## Na2GeP2Se6 (C2/m)
r2SCAN+rVV10 results
density: 3.83 g/cm³
energy above competing phases: 121 meV/atom
cohesive energy: 3.13 eV/atom

## rutile SnO2 (P42/mnm)
PBEsol results
elastic constant C33: 402.2 GPa
elastic constant C44: 88.25 GPa
Poisson's ratio (Hill average): 0.301
experiment: C33 449 GPa (single crystal, ultrasonic pulse superposition), C44 103 GPa (single crystal, ultrasonic pulse superposition), Poisson's ratio 0.291 (polycrystal, 293 K)

## CuInF6 (P42nm), element: Li
the filling of voids (r2SCAN) results
Li atoms taken up per formula unit: 1

## NaZnF3 (Pm-3m)
r²SCAN results
mean electron mass: 0.48 m_e

## I-Cu2WS4
r²SCAN results
mean electron mass: 1.20 m_e

## Si(O)(O)–O–Si(CH2) dimer terminated by F (left) and CH3 (right) at +1% strain
PBE results
strain and crowding energy: 1.47 eV per dimer
ionisation energy: 4.62 eV

## Pd2AsSe3 (P21)
r²SCAN results
shear modulus: 27 GPa
Young's modulus: 73 GPa

## Cs2CdSnTe4 (I-42m)
r2SCAN+rVV10 results
energy of formation: -0.8 eV/atom

## Mn3Cu3GeAs2 (P4/nmm)
r²SCAN results
net moment: 0.0 μB/atom

## CsYTe2 (R-3m)
HSE06 results
calculated least direct gap: 2.75 eV

## γ''-FeN, biaxially strained by +1% in the (001) plane
PBE results
lowest optical phonon at the zone centre (negative if imaginary): 623.5 cm⁻¹

## In3SnTeBr3 (Pmm2)
HSEsol results
energy of formation: -0.5 eV/atom

## PdICl (Pca21)
r2SCAN+rVV10 results
density: 5.57 g/cm³
energy above competing phases: 28 meV/atom
cohesive energy: 2.87 eV/atom

## TlSe3Cl (P2)
evGW0 results
calculated band gap: 2.6 eV

## In2Al2AsSb3 (Pm)
PBE results
calculated gap between filled and empty levels: 0.000 eV

## CdMoO3(SO4) (P21)
r²SCAN results
net moment: 0.0 μB/atom

## TaNbC (P3m1)
PBE results
density of states within about 0.2 eV of the Fermi level: 0.296 states/eV per atom
mean Fermi velocity: 3.496 10⁵ m/s

## TiNi6Sb (P4/mmm)
r²SCAN results
energy of formation: -0.3 eV/atom

## RhF3 (R-3c)
r²SCAN results
net moment: 0.0 μB/atom

## GdIr2Be2 (I4/mmm)
r²SCAN results
largest atomic moment: 7.05 μB
magnetisation: 1.09 T
size of the spin polarisation at Fermi level: 10 %
lead of parallel spins over the best other order: 3 meV per magnetic atom

## Er2Rh3Si (R-3m), ISPIN = 1
PBE results
shear modulus: 58 GPa
Young's modulus: 154 GPa

## NaAu2P (I41/amd)
r²SCAN results
electronic permittivity: 9.76

## NaLi2F3 (Immm)
PBEsol results
transverse speed of sound in a polycrystal: 3.707 km/s
elastic Debye temperature: 576.7 K

## BaCoO2 (C2/c)
r²SCAN results
energy of formation: -1.9 eV/atom

## NaBF4 (Pmn21)
r²SCAN results
energy of formation: -3.2 eV/atom
experiment: NaBF4 (Cmcm): formation enthalpy -1844.7 kJ/mol (298 K)

## CaYPd4Au2 (I4/mmm)
r²SCAN results
phonon-limited resistivity at 300 K: 5 μΩ cm

## Mg6S3Te2Se(10-10) surface (P31m), 12.8 Å thin film
HSE06@PBE results
surface ionization energy: 6.5 eV

## Na3Cu3P2 (R-3m)
an optimally tuned hybrid with spin-orbit coupling results
calculated band gap: 0.9 eV

## BiRhO3 (Pnma)
r2SCAN+rVV10 results
density: 9.92 g/cm³
energy above competing phases: 25 meV/atom
cohesive energy: 4.52 eV/atom

## face-centered cubic Pd, at 4 GPa
PBEsol results
density of states within about 0.2 eV of the Fermi level: 2.091 states/eV per atom
mean Fermi velocity: 3.037 10⁵ m/s
Drude plasma energy (mean over directions): 7.609 eV
resistivity times mean free path, ρλ (mean over directions): 3.999 10⁻¹⁶ Ω m²
experiment: Pd (Fm-3m) at ambient pressure: plasma energy 5.46 eV (Drude fit by eye to infrared optical constants)

## Y3Tc3Ga8 (Immm)
r2SCAN, from the Fermi surface results
mean plasma frequency: 2.84 eV

## solid solution of 15 mol% AlN in GaN, Sr-doped at a level of 10^15.3 cm⁻³, grown under hydrogen (10^−2 bar, 1250 °C, anion share 0.6) and thermally annealed at 800 °C
VASP (PBEsol) results
remark: hydrogen from H2 or its compound with the anion, whichever gives it the lower chemical potential
acceptor level: 0.565 eV